First-principles data

Bi$_{2}$O$_{7}$Ti$_{2}$ (C2/m, #12), native oxygen interstitial; r²SCAN with HSE06 band edges (remark: further charges may be stable); N$_{unpaired}$ (q = 0) 0.00; N$_{unpaired}$ (q = -1) 1; N$_{unpaired}$ (q = -2) 0.00
F$_{6}$HfLi$_{2}$ (P-31m, #162), magnesium-on-lithium substitution; r²SCAN with HSE06 band edges (remark: further charges may be stable); ZPL (h⁺ capture at q = 0) 7.85 eV; lattice reorganization energy λ (h⁺ capture, initial q = 0) 1.56 eV; average phonon energy ⟨ħω⟩ for hole trapping at a defect of charge 0 67 meV; lower-bound estimate of the Huang–Rhys parameter S for hole trapping in charge state 0 23.1; classical barrier ΔE$_{b}$ for non-radiative hole capture in the 0 charge state 6.35 eV; PL peak position for radiative hole capture by the 0 charge state 6.29 eV
GaIrNbNi (I-4m2, #119); r²SCAN; absolute local spin moment on Nb including SOC 0.17 μB; absolute local spin moment on Ni including SOC 0.64 μB; net spin moment μ$_{S}$ from a spin-orbit calculation 0.98 μB per formula unit
CsMnF4·2H2O (C2/c); r²SCAN+U; E above hull 0.0 meV per atom; ρ 3.22 g/cm³; vs measured: density 3.19 g/cm³ (monoclinic, C2/c, measured density)
Fe$_{2}$Mn$_{3}$O$_{24}$P$_{6}$Ti (P1, #1); r²SCAN+U; ΔH$_{f}$ -2.35 eV per atom
Au$_{6}$PdZn$_{5}$ (Cmmm, #65); r²SCAN; palladium 4d density of states at the Fermi energy per eV per palladium atom 0.24; gold 5d density of states at the Fermi energy per eV per gold atom 0.073; zinc 3d density of states at the Fermi energy per eV per zinc atom 0.006
Te$_{6}$TiV$_{2}$ (C2/m, #12); r²SCAN+rVV10; bulk resistivity times mean free path along the axis where the product is largest 63.2 ×10⁻¹⁶ Ω m²; spin polarization of the current -56 %
perovskite O$_{3}$PrSc; r²SCAN (remark: of the electrons alone, at long wavelengths); refractive index n 2.13; double refraction 0.0521; vs measured: O3PrSc (Pnma): refractive index 2.2 (film, ellipsometry at 400 nm)
Ge$_{3}$Ni$_{4}$Si (P2$_{1}$/m, #11), isolated As impurity; r²SCAN (remark: it replaces Si); dissolution enthalpy under solute-saturated conditions 0.10 eV; solute misfit volume 3.6 Å³ per solute atom
CoAl3 (Cmcm); EAM (force field); wavenumber of the lowest-lying optical phonon at the Brillouin zone centre (negative if imaginary) 122.4 1/cm
Cl interstitial at the TiSi/Si interface with TiSi(010) ∥ Si(110), 1.59×10¹⁴ per cm²; HSE06 (remark: another sort of site lies lower; this method puts another site lower; a lone dopant may differ; an idealized interface; the same calculation in r2SCAN failed its lab check); change in electron barrier height upon doping 0.13 eV
Cd$_{3}$Hg$_{2}$S$_{8}$Zn$_{3}$ (P3m1, #156), -3% biaxial strain in the (0001) plane, other dimensions held; r²SCAN0; calculated direct band gap 2.569 eV
Pa-3 MgTe2(100) on P63mc GaN(10-10); r²SCAN+rVV10 with HSE06 band edges; barrier height for holes going from MgTe$_{2}$ to GaN 1.64 eV; barrier height for electrons going from GaN to MgTe$_{2}$ 0.18 eV
F$_{8}$SnSr$_{2}$ (C2/m, #12); HSE06 (remark: doubtful: it includes the strain energy of another functional's geometry); ΔH$_{f}$ -3.43 eV per atom
AgTe$_{4}$Y$_{5}$ (I4/m, #87); r²SCAN (remark: without scattering by electrons; metallic, and in good metals electrons carry most of the heat; the lattice part leaves out scattering by electrons, so may be too high); BTE-calculated LTC along the a axis at 300 K using r2SCAN 10.78 W/mK; κ$_{ph}$(300 K) parallel to b from the Peierls–Boltzmann equation at the r²SCAN level 10.78 W/mK; κ$_{L}$,c(300 K) from DFT (r2SCAN) + phonon BTE 14.87 W/mK; isotopically pure average lattice thermal conductivity at 300 K (r2SCAN, BTE) 12.34 W/mK; maximum directional lattice thermal conductivity at 300 K from the Boltzmann transport equation with r2SCAN 14.87 W/mK
La2Ir (R-3m); PBEsol; ρ 8.657 g/cm³; mean nearest-neighbor separation 2.858 angstrom; cell length a 4.311 angstrom; average distance from the Ir site to its 6 nearest neighbors 2.858 angstrom
O$_{16}$Sn$_{7}$Zr (P1, #1); HSE06 (remark: doubtful: it includes the strain energy of another functional's geometry); mixing enthalpy with respect to Pbca ZrO$_{2}$ and Pbca SnO$_{2}$ 4.801 meV per atom
GeO$_{4}$Si (I4$_{1}$md, #109), +3% biaxial strain in the (001) plane; PBEsol; static ε$_{r}$ 21.2
C10H17NO6 (P21); r²SCAN+rVV10; energy offset between the first and second valence bands 0.00 eV
Ti$_{2}$Zn (P-62m, #189); PBEsol; volume 15.6 Å³/atom
Al$_{8}$Fe$_{9}$Hf$_{2}$ (R-3m, #166); r²SCAN; density of states at the Fermi level 0.36 per eV per atom
CsH$_{2}$S$_{2}$Tl (I4/m, #87); r²SCAN+rVV10; principal component of the electric field gradient at the hydrogen site 2.05 ×10²¹ V/m²; EFG asymmetry parameter η at the H site 0.01; size of the H NMR quadrupolar coupling C$_{Q}$ 0.142 MHz; maximum hydrogen nuclear quadrupole resonance (NQR) frequency 0.107 MHz; principal component of the electric field gradient at the sulfur site 16.3 ×10²¹ V/m²; EFG asymmetry parameter η at the S site 0.02
Cd$_{2}$SeTe$_{3}$Zn$_{2}$ (11-1) (C2, #5); HSE06, as a correction to r²SCAN+rVV10; surface HSE06 ionisation potential (IP) 5.73 eV; E$_{vac}$ − E$_{CBM}$ (HSE06, most stable face) 3.87 eV
HfVS3Se (Pm); BEEF-vdW; net magnetic moment μ 0.17 Bohr magnetons per atom
In$_{2}$PtTi (Cmcm, #63); r²SCAN; density of states at the Fermi level 0.30 per eV per atom
CsNa2BiBr6 (R3), +2.4% biaxial strain in the (0001) plane; PET-OMat-S (machine-learned potential); volume 38.4 Å³/atom
P6/mmm YGa$_{2}$ (0001)/C2/m NbSb$_{2}$ (20-1) stack; r²SCAN+rVV10; W$_{sep}$ 2.47 J/m2; shortest film–substrate distance 2.85 angstrom; ΔΦ (YGa$_{2}$ relative to NbSb$_{2}$) -1.30 eV
Ba (110)/LaScO$_{3}$ (001) stack; r²SCAN+rVV10; equilibrium interfacial distance d$_{0}$ 1.87 angstrom
MnAlCl₆ (#5); r²SCAN + spin-orbit coupling; magnetic anisotropy energy density 0.016 MJ/m³; magnetocrystalline energy 0.018 meV per magnetic atom; magnetic polarization J (spin only) 0.26 T
BeMgSe$_{2}$ (Cm, #8), holes; HSE06 + spin-orbit coupling; peak τ-scaled power factor σS²/τ at 300 K 7.3 ×10¹⁰ W/(m K² s); peak τ-scaled power factor σS²/τ at 600 K 22 ×10¹⁰ W/(m K² s); peak τ-scaled power factor σS²/τ at 900 K 39 ×10¹⁰ W/(m K² s)
GaN$_{5}$O$_{14}$ (I-4, #82); HSE06; calculated E$_{g}$^dir 3.85 eV
YCoAsH (P4/nmm); HSE06; maximum magnitude of the atomic-sphere moment μ(Co) 1.28 μB